First-principles data

According to r²SCAN+rVV10, LaPdSi₃ in I4mm has a density of 6.00 g cm⁻³, an E_hull (compound itself excluded from the hull) of -3 meV atom⁻¹, a cohesive energy of 5.37 eV/atom and a density of states at the Fermi level of 0.25 per eV per atom.

According to DFT-PBEsol, Cs₇Ni₂F₁₁ in I4/mmm has a magnetic moment of 0.00 μB/atom.

At the DFT-r2SCAN level, SrAgAs in P6₃/mmc shows an electronic contribution to the dielectric constant from r2SCAN of 15.99.

At the r²SCAN, an upper bound level, SrCa2C3S in P21 shows a ferroelectric double-well depth of 2.7 meV atom⁻¹ and a polarisation switching energy barrier Eb of 2.7 meV atom⁻¹.

According to r²SCAN+rVV10, TlAgTeO3 in Iba2 has a density of 7.78 g cm⁻³, an E_hull (compound itself excluded from the hull) of 44 meV atom⁻¹ and a cohesive energy of 3.61 eV/atom.

According to DFT-PBE, pyrite iron disulfide in Pa3̄ (under an applied pressure of 10 GPa) has a calculated energy band gap of 0.36 eV.

At the PET-OMAD-S (machine-learned potential) level, TaNbMoP3 in P-6 shows a lowest zone-centre optic mode frequency (negative when imaginary) of 156.1 cm⁻¹.

According to DFT (LDA), a two-dimensional crystal of indium monoselenide (bilayer, 180° twist, Se on top of Se) has a bilayer binding energy of 0.076 J/m^2.

At the DFT-r2SCAN level, Li₃AgNb₂O₄ in R3̄m shows a density of 5.73 g cm⁻³, an E_hull (compound itself excluded from the hull) of 49 meV atom⁻¹, a cohesive energy of 5.27 eV/atom and a density of states at the Fermi level of 0.08 per eV per atom.

According to DFT-PBE, LiMgF₃ in R3c has a density of 2.82 g cm⁻³ and a cohesive energy of 4.60 eV/atom.

According to HSE06, on the structure from r²SCAN, beta-Zn2P2O7 in C2/m has a HSE06 electronic dielectric constant of 2.94.

At the DFT (LDA) level, Y₂HTe₂ in P6̄m2 shows a density of 6.57 g cm⁻³ and a density of states at the Fermi level of 0.49 per eV per atom.

At the DFT-r2SCAN level, HfTiOs2 in P4/mmm shows a density of 15.85 g cm⁻³, an E_hull (compound itself excluded from the hull) of 50 meV atom⁻¹, a cohesive energy of 7.56 eV/atom and a density of states at the Fermi level of 0.16 per eV per atom.

According to mBJ, AlRhTa₂O₈ in Imm2 (remark: doubtful) has a reciprocal of the direction-averaged inverse hole effective mass of 2.172 m0.

At the PET-OMAD-S (machine-learned potential) level, sodium chloride (under an applied pressure of 2 GPa) shows a V/N of 20.6 Å³/atom. Measurements on NaCl (Fm-3m) at ambient pressure find a volume of 22.43 Å³/atom (diffraction).

According to SCAN, cubic rhenium trioxide (under an applied pressure of 20 GPa) has a mean Fermi velocity ⟨vF⟩ of 9.558 10⁵ m/s, a direction-averaged ωp of 6.220 eV and a directionally averaged resistivity–mean free path product of 12.43 10⁻¹⁶ Ω m². Experimentally, ReO3 (Pm-3m) at ambient pressure has a plasma energy of 5.5 eV.